Si2N2O in Cmc21, Al on Si's site next to a vacancy of O by hybrid DFT (HSE06) (remark: shallow levels aren't counted) -> highest stable charge state 1 e, minimum stable defect charge q -1 e
zinc telluride in R-3m, rhombohedral by rev-vdW-DF2 -> mean atomic volume 28.2 Å^3/atom [measured: ZnTe (F-43m): volume 28.08 Å³/atom (diffraction)]
antifluorite-structured Li2O(111) with a Mo(110) overlayer by r2SCAN+rVV10 -> interface distance d_int 2.57 Å
rubidium hexachloroplatinate in Fm-3m, cubic, interstitial H atom (H_i), in the growth that favours it most by r2SCAN+rVV10 with HSE06 band edges -> formation energy at the VBM for charge state +1 -0.39 eV, formation energy at the VBM for charge state 0 0.98 eV, formation energy at the VBM for charge state -1 3.85 eV
r-boron monosulfide in R-3m, rhombohedral by r2SCAN+rVV10 -> maximum phonon frequency 1046 cm-1, DOS-weighted average phonon frequency ωav 503 cm-1, Debye temperature from the mean phonon frequency 965 K, maximum phonon gap 219 cm-1, zero-point vibrational energy 93.5 meV per atom, specific heat at constant volume at 298 K 0.732 J/g·K
tarapacaite (potassium chromate), neutral K-site vacancy (V_K), site 4c at 0.34 0.25 0.92, K-rich by DFT (r2SCAN) -> unrelaxed defect formation energy 5.76 eV, change in total magnetization 0.9 μB
AlPS4 in P-42c, interstitial S by hybrid DFT (HSE06) -> (+/0) level relative to the valence band maximum 0.27 eV, (+/0) level's depth below the conduction band minimum 3.45 eV, (0/2-) level relative to the valence band maximum 2.92 eV, (0/2-) level's depth below the conduction band minimum 0.80 eV
Zr2InC MAX phase by DFT (PBEsol) -> isotropic modulus of rigidity 88.6 GPa, effective isotropic Young modulus Y 216 GPa, aggregate Poisson's ratio 0.221, elastic stiffness constant C11 267 GPa, elastic stiffness constant C12 68.1 GPa, elastic stiffness constant C13 65.3 GPa
CH in P-3m1, trigonal, B-on-C substitution (B_C) by the study of a defect (r2SCAN+rVV10, along one configuration coordinate) -> acceptor emission bandwidth at RT 0.57 eV, defect Huang-Rhys factor S 3.3
LaNiPd2Ga4 in R-3m by DFT (r2SCAN) -> La 5d projected DOS at the Fermi level (states/eV per La atom) 0.85, La 4f projected DOS at the Fermi level (states/eV per La atom) 0.085, Ni 3d projected DOS at the Fermi level (states/eV per Ni atom) 0.69, Pd 4d projected DOS at the Fermi level (states/eV per Pd atom) 0.23, Ga 4s projected DOS at the Fermi level (states/eV per Ga atom) 0.038, Ga 4p projected DOS at the Fermi level (states/eV per Ga atom) 0.33
Y2W2O7(TeO3)2 in P-1, triclinic by r2SCAN shifted to the HSE06 gap -> index of refraction at 589 nm along a principal axis tilted 48° from a 2.13, index of refraction at 589 nm for light polarized 45° from the c-axis 2.17, index of refraction at 589 nm along a principal axis tilted 42° from a 2.22
AgMgGaTe3 in Cm, monoclinic by r2SCAN+rVV10 and r2SCAN -> 46 component of the elastic stiffness tensor in Voigt notation -4.8 GPa
K3WO(SH)S3 in Pmn2_1, orthorhombic by r2SCAN and r2SCAN+rVV10 -> refractive index for light polarized along the a axis 1.872, n (E ∥ b) 1.868, refractive index for light polarized along the c axis 1.764
Y2Ni8SnGe in Immm, orthorhombic by DFT (PBEsol) -> bulk modulus B 157 GPa
Sn0.125Si0.875/Ge0.875Si0.125 heterostructure, strained to Si0.0625Ge0.9375 (001) by HSE06 + SOC -> ΔEc (Ge0.875Si0.125 relative to Sn0.125Si0.875) 0.493 eV, ΔEv (Sn0.125Si0.875 relative to Ge0.875Si0.125) -0.327 eV, calculated energy gap of Sn0.125Si0.875 0.667 eV, calculated energy gap of Ge0.875Si0.125 0.834 eV
AuNi2Sn in P4/mmm, tetragonal by hybrid DFT (HSE06) (remark: without LO-TO splitting) -> top zone-centre optical mode 212 cm-1
Ba2TiS4 in P2_1/m, monoclinic, (010) surface plane, terminated by S over Ba2TiS2, from the bulk band edges by r2SCAN+rVV10 -> E_vac − E_CBM 3.48 eV
C11b Cr2Al in I4/mmm, tetragonal, +1% uniaxial strain along [100] by PET-OMat-S (machine-learned potential) (remark: without LO-TO splitting) -> top zone-centre optical mode 368 cm-1
FeAuO2 in R-3m, rhombohedral, temperature: 300, grain: 50 by Boltzmann equation in r2SCAN+U -> mean phonon Γ/ω at 300 K (r2SCAN+U BTE) 1.57 %, κC/(κP + κC) at T = 300 K (r2SCAN+U phonon BTE) 0.58 %
LaTcSiN in P4/nmm by DFT (r2SCAN) -> electronic DOS at the Fermi energy 0.38 per eV per atom
palladium selenite in P2_1/m, monoclinic, at 600 K by r2SCAN+rVV10 -> frequency below which phonons contribute 50% of κL in 100 nm grains 61 cm-1, frequency below which phonons contribute 90% of κL in 100 nm grains 227 cm-1
Cu2MnGeS4 in I-42m, tetragonal by DFT (r2SCAN) -> mean atomic volume 19.0 Å^3/atom
Na2Sc2PaSe6 in C2/m by r2SCAN+rVV10 -> calculated minimum direct energy gap 0.38 eV, calculated band-gap energy (incl. SOC) 0.21 eV
LiCdCl3 in P2_1/m, monoclinic by r2SCAN + SOC -> VB spin splitting 0.00 meV, valence-band spin-splitting strength αv 0.00 eV Å, spin splitting of the conduction band 0.00 meV, conduction band spin splitting parameter αc 0.00 eV Å